Computed values

tetragonal AlGa₂P₂Sb in I4̄m2 was studied in PBEsol, where its lowest optical-branch frequency at the BZ center (negative for an imaginary mode) equals 64.73 1/cm, its mean phonon thermal conductivity κ_ph at a temperature of 300 K equals 17.20 W/mK, its lattice thermal conductivity perpendicular to the c axis at 300 K equals 20.89 W/mK and its orientation-averaged phonon thermal conductivity at 300 K for isotopically pure material equals 17.49 W/mK.

Within PBEsol, tetragonal ZnSr₂N₂ in I4/mmm is found to have a lowest optical-branch frequency at the BZ center (negative for an imaginary mode) of 110.2 1/cm, a mean phonon thermal conductivity κ_ph at a temperature of 300 K of 6.531 W/mK, a lattice thermal conductivity perpendicular to the c axis at 300 K of 5.957 W/mK, a lattice thermal conductivity κ_L along c at 300 K of 7.677 W/mK and an orientation-averaged phonon thermal conductivity at 300 K for isotopically pure material of 6.685 W/mK.

Within PBE, antifluorite Li₂O (+2.25% shear strain between [001] and [110]) is found to have a lowest optical-branch frequency at the BZ center (negative for an imaginary mode) of 412.9 1/cm.

gamma AlTi (+3% biaxial strain in the (001) plane) was studied in revPBE, where its lowest optical-branch frequency at the BZ center (negative for an imaginary mode) equals 264.0 1/cm.

Within PBEsol, orthorhombic TaPb₂ScO₆ in Amm2 (+1% uniaxial strain along [001], other dimensions held) is found to have a lowest optical-branch frequency at the BZ center (negative for an imaginary mode) of 45.64 1/cm.

cubic Al₂AuCo in Fm3̄m was studied in PBE, where its lowest optical-branch frequency at the BZ center (negative for an imaginary mode) equals 104.8 1/cm.

β-SiC (-1% uniaxial strain along [001]) was studied in PBEsol, where its lowest optical-branch frequency at the BZ center (negative for an imaginary mode) equals 790.4 1/cm.

Within PBEsol, orthorhombic In₃P₂Sb in Imm2 is found to have a lowest optical-branch frequency at the BZ center (negative for an imaginary mode) of 46.25 1/cm.

Within PET-OMAD-S (machine-learned potential), trigonal Zr₂HfCN₂ in P3m1 is found to have a lowest optical-branch frequency at the BZ center (negative for an imaginary mode) of 123.1 1/cm.

Within PET-OMat-S (machine-learned potential), cubic Li₃Sb in Fm3̄m (on the lattice of Li3Bi) is found to have a lowest optical-branch frequency at the BZ center (negative for an imaginary mode) of 126.9 1/cm.

Within PBEsol, Ti3Al in P63/mmc (at 3 GPa) is found to have a lowest optical-branch frequency at the BZ center (negative for an imaginary mode) of 143.9 1/cm.

In the lab, unstrained HfC (Fm-3m) shows a resistivity of 37 μΩ cm (295 K, handbook value). In the lab, unstrained HfC (rock salt, Fm-3m) shows a resistivity of 45 μΩ cm. rock-salt HfC in Fm-3m (+3% uniaxial strain along [001]) was studied in r²SCAN, where its lowest optical-branch frequency at the BZ center (negative for an imaginary mode) equals 332.4 1/cm, its phonon-limited basal-plane resistivity at 300 K equals 14.49 μΩ cm, its ρ_ph(300 K) along c equals 17.93 μΩ cm, its λ_e-ph equals 0.214 and its conduction-electron mean free path at 300 K equals 21.23 nm.

Within SevenNet-0 (machine-learned potential), orthorhombic ordered Sn₀.₅Si₀.₅O₂ in Pmma is found to have a lowest optical-branch frequency at the BZ center (negative for an imaginary mode) of -165.8 1/cm.

Measurements on RuAs2 (Pnnm) find a thermal conductivity of 16 W/(m K) (polycrystal, 295 K, laser flash). Within PET-MAD-S 1.6 (machine-learned potential), marcasite-type RuAs₂ in Pnnm is found to have a lowest optical-branch frequency at the BZ center (negative for an imaginary mode) of 130.3 1/cm, a mean phonon thermal conductivity κ_ph at a temperature of 300 K of 32.87 W/mK and an orientation-averaged phonon thermal conductivity at 300 K for isotopically pure material of 35.96 W/mK.

fluorite CdF₂ in Fm3̄m (+0.8% biaxial strain in the (001) plane) was studied in PBEsol, where its lowest optical-branch frequency at the BZ center (negative for an imaginary mode) equals 209.7 1/cm.

Experimentally, unstrained ScAs (Fm-3m) has a resistivity of 219 μΩ cm (powder, 300 K, four-lead). NaCl-type ScAs (-1.2% biaxial strain in the (001) plane) was studied in PBEsol, where its lowest optical-branch frequency at the BZ center (negative for an imaginary mode) equals 242.9 1/cm, its phonon-limited basal-plane resistivity at 300 K equals 12.76 μΩ cm, its ρ_ph(300 K) along c equals 14.08 μΩ cm, its λ_e-ph equals 0.118 and its conduction-electron mean free path at 300 K equals 28.66 nm.